Bi₃O₂Se₃ (No. 139) was studied in r²SCAN+rVV10, where its exfoliation energy equals 34.0 meV/Å², its exfoliation energy equals 34 meV/atom and its layer ionisation energy equals 5.04 eV.
Within r2SCAN, CuTb₃SiS₇ (No. 173) is found to have an electron density of states mass of 1.2 m_e, an effective density of conduction states at 300 K of 3.4e+19 per cm³, a distance to the next conduction band of 0.54 eV, a hole mass of 1.5 m_e, a hole density of states mass of 2.4 m_e and an effective density of valence states at 300 K of 9.5e+19 per cm³.
ZrAg₂SrCl₈ (No. 2) was studied in r²SCAN+rVV10, where its energy above hull equals 54 meV/atom, its cohesive energy equals 3.87 eV/atom and its density equals 3.60 g/cm³.
Co₄Y₃B₄N₃ (No. 139) was studied in r2SCAN, where its states at the Fermi level per eV per atom of its element (Y 4d) equals 0.14, its states at the Fermi level per eV per atom of its element (Co 3d) equals 0.59, its states at the Fermi level per eV per atom of its element (B 2p) equals 0.040 and its states at the Fermi level per eV per atom of its element (N 2p) equals 0.021.
Within r²SCAN+U+rVV10, NiSbO2Cl (P21/m) is found to have a calculated least direct gap of 2.40 eV and a calculated band gap with spin-orbit coupling of 2.34 eV.
A neutral Hf vacancy in ScHf3N4 (Pm-3m) (32-atom cell, from the pure elements) was studied in LDA (remark: doubtful: it includes the strain energy of another functional's geometry), where its formation energy equals 3.99 eV.
Within HSE06+SOC, electrons in CsAu3Se2 (P-3m1) is found to have a Seebeck coefficient at 900 K (doping 1e+18 per cm³) of -672 μV/K, a Seebeck coefficient at 900 K (doping 1e+19 per cm³) of -474 μV/K, a Seebeck coefficient at 900 K (doping 1e+20 per cm³) of -281 μV/K and a Seebeck coefficient at 900 K (doping 1e+21 per cm³) of -118 μV/K.
MoV₃B₄ (No. 25) was studied in r2SCAN, where its mean Bader basin volume (V) equals 8.9 Å³, its mean Bader basin volume (Mo) equals 12.8 Å³ and its mean Bader basin volume (B) equals 8.8 Å³.
Ta₂Ca₂O₇ (No. 4) was studied in r2SCAN, where its calculated smallest direct gap equals 3.955 eV.
InAg (No. 12) was studied in PBEsol, where its lowest optical phonon at the zone centre (negative if imaginary) equals 66.13 cm⁻¹.
KGeVS₃ (No. 11) was studied in r2SCAN, where its effective density of valence states at 300 K equals 3.2e+19 per cm³, its distance to the next valence band of its spin equals 0.44 eV and its distance to the valence top of the other spin equals 0.14 eV.
A (101̄4)-oriented surface of AuCo₂Ge₄ (No. 166) (top layer Au, then Ge) was studied in r2SCAN, where its work function equals 4.74 eV.
Within r²SCAN+rVV10, antimony-121 Mössbauer spectra of Cu₂Ba₂SbAs (No. 187) is found to have an isomer shift against InSb (Sb) of 1.80 mm/s, a quadrupole coupling (Sb) of 2.43 mm/s, a field gradient Vzz (Sb) of -5.54 ×10²¹ V/m² and a field gradient's asymmetry (Sb) of 0.00.
Fe₃HfGe₂ (No. 194) was studied in r2SCAN, where its unscreened plasma energy of free electrons equals 3.39 eV, its least unscreened plasma energy over polarisations equals 2.81 eV, its lowest plasmon equals 18.47 eV, its plasmonic quality −ε1/ε2 at 633 nm equals 0.17, its sunlight absorbed by an opaque piece equals 42 % and its daylight through a 10 nm film equals 26 %.
Mg3Ag2Zn9 (Immm) was studied in r2SCAN, where its interband ε2 (0.5 eV) equals 133, its interband ε2 (0.75 eV) equals 89, its interband ε2 (1 eV) equals 56, its interband ε2 (1.25 eV) equals 36, its interband ε2 (1.5 eV) equals 28 and its interband ε2 (2 eV) equals 21.
ScZn2Ge (P4/mmm) was studied in r2SCAN, where its resistivity times mean free path along worst axis equals 14.6 ×10⁻¹⁶ Ω m².
Within r2SCAN, Mg8Sn (I4/mmm) is found to have a volume of 22.6 Å³/atom.
Within r²SCAN+rVV10, melt-quenched amorphous SnInOx (Sn:In = 79:21) (remark: a learned potential made the glass; this method failed its lab check; its conductivities tend to be low) is found to have a Allen-Feldman thermal conductivity at 300 K of 0.812 W/(m K) and a thermal diffusivity at 300 K of 0.329 mm²/s.
NiPbTl₂F₆ (No. 59) was studied in r²SCAN+U, where its mean Bader charge (Tl) equals 0.87 e, its mean Bader charge (Pb) equals 1.59 e, its mean Bader charge (Ni) equals 1.49 e and its mean Bader charge (F) equals -0.80 e.
HfNb₃P₆O₂₄ (No. 146) was studied in r2SCAN, where its net magnetic moment equals 0.03 μB/atom.
Within r2SCAN, LaIrSi (P213) (no spin) is found to have a calculated band gap of 0.00 eV. In experiments on LaIrSi (P213), the band gap is 0 eV (a metal, no gap).
Within r²SCAN+rVV10, melt-quenched amorphous Al₀.₇₅Sr₀.₂₅O₁.₃₈ (remark: a learned potential made the glass; this method failed its lab check; its conductivities tend to be low) is found to have a Allen-Feldman thermal conductivity (100 K) of 0.427 W/(m K), a Allen-Feldman thermal conductivity (150 K) of 0.622 W/(m K), a Allen-Feldman thermal conductivity (200 K) of 0.764 W/(m K), a Allen-Feldman thermal conductivity (250 K) of 0.867 W/(m K), a Allen-Feldman thermal conductivity (400 K) of 1.04 W/(m K) and a Allen-Feldman thermal conductivity (500 K) of 1.10 W/(m K).
GaIn₄Pt (No. 141) was studied in r2SCAN, where its permittivity at 633 nm (ε1) equals -11 and its permittivity at 633 nm (ε2) equals 39.
Holes in Ag2InGaTe4 (I-4) was studied in HSE06+SOC, where its Seebeck coefficient at 900 K (doping 1e+18 per cm³) equals 593 μV/K, its Seebeck coefficient at 900 K (doping 1e+19 per cm³) equals 409 μV/K, its Seebeck coefficient at 900 K (doping 1e+20 per cm³) equals 223 μV/K and its Seebeck coefficient at 900 K (doping 1e+21 per cm³) equals 84 μV/K.